Calculated properties

1. BBaF₅ in P2₁: r2SCAN volume 13.5 A^3/atom
2. BaO₆PdSe in P312: r2SCAN DOS effective mass m_d* of the conduction band 3.2 mₑ, effective conduction band density of states (300 K) 1.4e+20 cm⁻³, energy difference between the first and second conduction bands 0.52 eV, hole effective mass 4.1 mₑ, hole density-of-states effective mass 5.4 mₑ, valence band effective density of states N_v at 300 K 3.2e+20 cm⁻³
3. Ni5Zn2As in I4/mmm: r2SCAN Ni–As nearest-neighbor distance 2.48 Å, closest Ni–Ni contact distance 2.48 Å, Ni–Zn nearest-neighbor distance 2.50 Å
4. CuPd(110) on BaWO4(101) (scheelite structure): r2SCAN+rVV10 with HSE06 band edges electron injection barrier 2.80 eV
5. MoSi₂Ta₂ in P4/mbm: r2SCAN unscreened intraband plasma energy 3.96 eV, minimum unscreened ħω_p over polarizations 3.62 eV, lowest plasmon excitation energy 21.32 eV, solar absorptance of an opaque sample 40 %, visible light transmittance of a 10 nm film 24 %, width of the hyperbolic region 0.00 eV
6. rhombohedral CaSnO₃ (101̄4)/tetragonal BaTiO₃ (110) heterointerface: r2SCAN+rVV10 with HSE06 band edges VBO (CaSnO₃ relative to BaTiO₃) -0.572 eV, CBO (CaSnO₃ relative to BaTiO₃) 0.947 eV
7. MoO₈WZr in P2₁: HSE06 theoretical smallest direct band-gap energy E_g,dir 2.75 eV
8. Ba₂CuPdZn₆ in Fm3̄m: r2SCAN unscreened intraband plasma energy 3.63 eV, lowest plasmon excitation energy 10.54 eV, solar absorptance of an opaque sample 46 %, visible light transmittance of a 10 nm film 19 %, average interband contribution to Im(ε) in the 800–2500 nm range 17
9. Y2AgAu6 in C2/m: r2SCAN electric field gradient V_zz at Y -1.56 ×10²¹ V/m², EFG asymmetry parameter η at the Y site 0.68, electric field gradient V_zz at Ag 2.46 ×10²¹ V/m²
10. C₁₄H₁₂O₃ in P1̄: r2SCAN+rVV10 shifted to the HSE06 gap refractive index n for 589 nm light polarised at 44° to the c axis 1.65, principal refractive index at 589 nm (32° from b) 1.81, refractive index n for 589 nm light polarised at 46° to the c axis 1.93
11. Cs2PdI2Br2 in Pmm2: r2SCAN+rVV10 Pd–Br nearest-neighbor distance 2.50 Å, Pd–I nearest-neighbor distance 2.61 Å, Cs–Br nearest-neighbor distance 3.63 Å
12. V47CrGa15BC16 in Pm: r2SCAN total magnetic moment per atom 0.00 Bohr magnetons per atom
13. MgPRu in Pnma: r2SCAN mean Bader charge on magnesium atoms 1.64 e, mean Bader charge on ruthenium atoms -0.65 e, mean Bader charge on phosphorus atoms -0.98 e
14. Cr2Se3 in P-31c, +3% biaxial strain in the (0001) plane: PBEsol density of states within about 0.4 eV of the Fermi energy 0.341 states/eV per atom, electron spin polarization in an energy window around E_F 82.25 %, maximum site-projected spin moment 3.005 Bohr magnetons, strain energy per atom 12.56 meV atom⁻¹, average in-plane stress (tensile positive) 3.457 GPa [experimental value: unstrained Cr2Se3 (R-3): ordered moment 2.6 μB (for Cr, 6.5 K, quoted from the magnetic structure study of Adachi et al.)]
15. CaFSbSe₂ in P4/nmm: r2SCAN+rVV10 energy cost of exfoliation per unit area (ΔE_exf) 28.9 meV Å⁻², energy of exfoliation 46 meV atom⁻¹, Φ_monolayer 4.61 eV, monolayer thickness excluding van der Waals radii 11.02 Å, lattice strain on going from bulk to free-standing monolayer -0.2 %
16. IrSnSrZn in R3m: r2SCAN interband ε_2 at 3 eV 4.9, interband ε_2 at 5 eV 5.7
17. BeGe₂N₄Zn in I4̄, electrons in the conduction band: r2SCAN with spin–orbit coupling Seebeck coefficient at 600 K and a carrier concentration of 1e+18 cm⁻³ -413 μV K⁻¹, Seebeck coefficient at 600 K and a carrier concentration of 1e+19 cm⁻³ -222 μV K⁻¹, Seebeck coefficient at 600 K and a carrier concentration of 1e+20 cm⁻³ -76 μV K⁻¹
18. amorphous Si40Se60: r2SCAN+rVV10 (remark: a learned potential made the glass; this method failed its lab check; its conductivities tend to be low) Allen-Feldman thermal conductivity at 100 K 0.138 W m-1 K-1, Allen-Feldman thermal conductivity at 150 K 0.155 W m-1 K-1, Allen-Feldman thermal conductivity at 200 K 0.166 W m-1 K-1, Allen-Feldman thermal conductivity at 250 K 0.173 W m-1 K-1, Allen-Feldman thermal conductivity at 400 K 0.183 W m-1 K-1, Allen-Feldman thermal conductivity at 500 K 0.185 W m-1 K-1
19. CsKCa2Sb2 in P4mm: r2SCAN+rVV10 root-mean-square displacement of Cs along one axis at 0 K 0.052 Å, root-mean-square displacement of K along one axis at 0 K 0.083 Å, root-mean-square displacement of Ca along one axis at 0 K 0.055 Å, root-mean-square displacement of Sb along one axis at 0 K 0.044 Å
20. Ca₂CdMg₃ in P6₃/mmc: r2SCAN bulk resistivity times mean free path along the axis where the product is largest 19.8 ×10⁻¹⁶ Ω m²
21. Cl₃TlV in P6₃/mmc: r2SCAN with spin–orbit coupling orbital moment μ_L of V for spins parallel to the c axis -0.025 Bohr magnetons, V orbital moment for magnetization along the b axis -0.023 Bohr magnetons
22. KO₅Sb₃ in P2₁/c: r2SCAN shifted to the HSE06 gap energy at which direct absorption first reaches 1 per micrometre 4.30 eV, theoretical absorption onset energy minus bandgap 0.17 eV, energy at which direct absorption first reaches 10 per micrometre 4.57 eV, coefficient of direct absorption for 589 nm light 0.00 per μm, ideal PCE at 0.5 μm absorber thickness (direct transitions only) 0.0 %
23. Li6Ce4F19 in I23: r2SCAN+U mean Bader charge on lithium atoms 0.91 e, mean Bader charge on cerium atoms 2.51 e, mean Bader charge on fluorine atoms -0.82 e
24. P-3m1 Ti2O(01-11) on I-42d CuGaTe2(103): r2SCAN+rVV10 (remark: this method failed a lab check: work of separation) ideal work of separation (W_sep) 1.82 J m⁻²